DFT results

With r²SCAN, we obtain for SrZn2Al4 (Cmmm) (remark: metallic, and in good metals electrons carry most of the heat) a B/G of 2.13, a longitudinal elastic wave velocity (vl) of 5.17 km/s, a sound velocity vT (shear mode) of 2.78 km/s, a Debye sound velocity vD of 3.10 km/s, a T_Debye of 345 K and a κL,min of 0.83 W m-1 K-1.
With r²SCAN, we obtain for Cu3(AsF6)F6 (Im-3m) (remark: metallic, and in good metals electrons carry most of the heat) a B/G of 2.68, a longitudinal elastic wave velocity (vl) of 6.03 km/s, a sound velocity vT (shear mode) of 3.01 km/s, a Debye sound velocity vD of 3.37 km/s, a T_Debye of 420 K and a κL,min of 1.2 W m-1 K-1.
Calculations on DyScSb (P4/nmm) with r2SCAN+rVV10 (remark: metallic, and in good metals electrons carry most of the heat) yield a B/G of 1.60, a longitudinal elastic wave velocity (vl) of 4.42 km/s, a sound velocity vT (shear mode) of 2.58 km/s, a Debye sound velocity vD of 2.86 km/s, a T_Debye of 291 K and a κL,min of 0.62 W m-1 K-1.
Calculations on Zr6IrP2 (P-62m) with r²SCAN (remark: metallic, and in good metals electrons carry most of the heat) yield a B/G of 2.12, a longitudinal elastic wave velocity (vl) of 5.46 km/s, a sound velocity vT (shear mode) of 2.94 km/s, a Debye sound velocity vD of 3.28 km/s, a T_Debye of 365 K and a κL,min of 0.88 W m-1 K-1.
Calculations on Y2CoGa2 (C2/m) with r²SCAN (remark: metallic, and in good metals electrons carry most of the heat) yield a B/G of 1.69, a longitudinal elastic wave velocity (vl) of 4.71 km/s, a sound velocity vT (shear mode) of 2.71 km/s, a Debye sound velocity vD of 3.01 km/s, a T_Debye of 326 K and a κL,min of 0.75 W m-1 K-1.
Calculations on CdIn4Sb4S (R3m) with r2SCAN+rVV10 yield a B/G of 2.25, a longitudinal elastic wave velocity (vl) of 3.69 km/s, a sound velocity vT (shear mode) of 1.95 km/s, a Debye sound velocity vD of 2.18 km/s, a T_Debye of 203 K and a κL,min of 0.41 W m-1 K-1.
Calculations on SrTiSb2 (R-3m) with r2SCAN+rVV10 (remark: metallic, and in good metals electrons carry most of the heat) yield a B/G of 1.89, a longitudinal elastic wave velocity (vl) of 4.19 km/s, a sound velocity vT (shear mode) of 2.33 km/s, a Debye sound velocity vD of 2.60 km/s, a T_Debye of 255 K and a κL,min of 0.53 W m-1 K-1.
With r²SCAN, we obtain for Cr2GeVS6 (R3) a B/G of 1.70, a longitudinal elastic wave velocity (vl) of 6.53 km/s, a sound velocity vT (shear mode) of 3.75 km/s, a Debye sound velocity vD of 4.16 km/s, a T_Debye of 478 K and a κL,min of 1.2 W m-1 K-1.
Calculations on orthorhombic BaCu2Se2 with r²SCAN yield a B/G of 2.07, a longitudinal elastic wave velocity (vl) of 4.02 km/s, a sound velocity vT (shear mode) of 2.18 km/s, a Debye sound velocity vD of 2.43 km/s, a T_Debye of 260 K and a κL,min of 0.60 W m-1 K-1.
Calculations on Ba2CuWO6 (C2/m) with r²SCAN yield a B/G of 2.41, a longitudinal elastic wave velocity (vl) of 4.79 km/s, a sound velocity vT (shear mode) of 2.47 km/s, a Debye sound velocity vD of 2.77 km/s, a T_Debye of 343 K and a κL,min of 0.94 W m-1 K-1.
Calculations on W3Fe3C (Fd-3m) with r²SCAN (remark: metallic, and in good metals electrons carry most of the heat) yield a B/G of 1.92, a longitudinal elastic wave velocity (vl) of 5.56 km/s, a sound velocity vT (shear mode) of 3.08 km/s, a Debye sound velocity vD of 3.44 km/s, a T_Debye of 441 K and a κL,min of 1.2 W m-1 K-1.
With r²SCAN, we obtain for ScRuPdGa (F-43m) (remark: metallic, and in good metals electrons carry most of the heat) a B/G of 2.22, a longitudinal elastic wave velocity (vl) of 5.52 km/s, a sound velocity vT (shear mode) of 2.93 km/s, a Debye sound velocity vD of 3.27 km/s, a T_Debye of 394 K and a κL,min of 1.0 W m-1 K-1.
With r²SCAN, we obtain for RhIrCuGe (F-43m) (remark: metallic, and in good metals electrons carry most of the heat) a B/G of 3.01, a longitudinal elastic wave velocity (vl) of 5.10 km/s, a sound velocity vT (shear mode) of 2.45 km/s, a Debye sound velocity vD of 2.75 km/s, a T_Debye of 347 K and a κL,min of 1.0 W m-1 K-1.
Experiment gives Ti (P63/mmc) a longitudinal speed of sound of 6.13 km/s (293 K) and a mean speed of sound of 3.499 km/s (Debye average of CRC Handbook measured speeds). Experiment gives Ti (hcp, P63/mmc) a Debye temperature of 426 K (0 K, calorimetric). Experiment gives Ti (phase not stated) a transverse speed of sound of 3125 m/s (polycrystal, 293 K, isotropic, unbounded solid). With r²SCAN, we obtain for Ti (Cmcm) (remark: metallic, and in good metals electrons carry most of the heat) a B/G of 2.09, a longitudinal elastic wave velocity (vl) of 6.00 km/s, a sound velocity vT (shear mode) of 3.24 km/s, a Debye sound velocity vD of 3.62 km/s, a T_Debye of 417 K and a κL,min of 1.0 W m-1 K-1.
With r²SCAN, we obtain for LaRuIr2Al4 (R-3m) (remark: metallic, and in good metals electrons carry most of the heat) a B/G of 1.84, a longitudinal elastic wave velocity (vl) of 5.08 km/s, a sound velocity vT (shear mode) of 2.85 km/s, a Debye sound velocity vD of 3.17 km/s, a T_Debye of 365 K and a κL,min of 0.89 W m-1 K-1.
With r²SCAN, we obtain for ZrTi3C2Sb2 (P3m1) (remark: metallic, and in good metals electrons carry most of the heat) a B/G of 2.79, a longitudinal elastic wave velocity (vl) of 5.66 km/s, a sound velocity vT (shear mode) of 2.79 km/s, a Debye sound velocity vD of 3.13 km/s, a T_Debye of 373 K and a κL,min of 1.0 W m-1 K-1.
Calculations on In2WO6 (P2_12_12_1) with r²SCAN yield a B/G of 2.69, a longitudinal elastic wave velocity (vl) of 5.69 km/s, a sound velocity vT (shear mode) of 2.84 km/s, a Debye sound velocity vD of 3.18 km/s, a T_Debye of 411 K and a κL,min of 1.2 W m-1 K-1.
Calculations on Na5Li3Ti2S8 (C2/c) with r²SCAN yield a B/G of 1.82, a longitudinal elastic wave velocity (vl) of 5.03 km/s, a sound velocity vT (shear mode) of 2.83 km/s, a Debye sound velocity vD of 3.15 km/s, a T_Debye of 341 K and a κL,min of 0.79 W m-1 K-1.
Calculations on CaAl2Si3O10·2H2O (Cc) with r²SCAN yield a B/G of 1.76, a longitudinal elastic wave velocity (vl) of 6.60 km/s, a sound velocity vT (shear mode) of 3.75 km/s, a Debye sound velocity vD of 4.17 km/s, a T_Debye of 533 K and a κL,min of 1.4 W m-1 K-1.
With r²SCAN, we obtain for CaCo4Ga8 (I4/mmm) (remark: metallic, and in good metals electrons carry most of the heat) a B/G of 1.58, a longitudinal elastic wave velocity (vl) of 5.19 km/s, a sound velocity vT (shear mode) of 3.04 km/s, a Debye sound velocity vD of 3.37 km/s, a T_Debye of 413 K and a κL,min of 1.1 W m-1 K-1.
With r2SCAN+U, we obtain for Ba2Nd2Co4O11 (P2/m) (remark: metallic, and in good metals electrons carry most of the heat) a B/G of 1.89, a longitudinal elastic wave velocity (vl) of 6.02 km/s, a sound velocity vT (shear mode) of 3.35 km/s, a Debye sound velocity vD of 3.73 km/s, a T_Debye of 479 K and a κL,min of 1.3 W m-1 K-1.
Calculations on Y2RhIr3P4 (P-4m2) with r²SCAN (remark: metallic, and in good metals electrons carry most of the heat) yield a B/G of 2.93, a longitudinal elastic wave velocity (vl) of 5.28 km/s, a sound velocity vT (shear mode) of 2.56 km/s, a Debye sound velocity vD of 2.87 km/s, a T_Debye of 339 K and a κL,min of 0.91 W m-1 K-1.
Calculations on MgTa3S6 (P6_322) with r²SCAN (remark: metallic, and in good metals electrons carry most of the heat) yield a B/G of 1.51, a longitudinal elastic wave velocity (vl) of 4.73 km/s, a sound velocity vT (shear mode) of 2.80 km/s, a Debye sound velocity vD of 3.11 km/s, a T_Debye of 348 K and a κL,min of 0.81 W m-1 K-1.
With r2SCAN+rVV10, we obtain for ZnSeO3·H2O (P21/c) a B/G of 1.50, a longitudinal elastic wave velocity (vl) of 4.06 km/s, a sound velocity vT (shear mode) of 2.41 km/s, a Debye sound velocity vD of 2.67 km/s, a T_Debye of 360 K and a κL,min of 1.0 W m-1 K-1.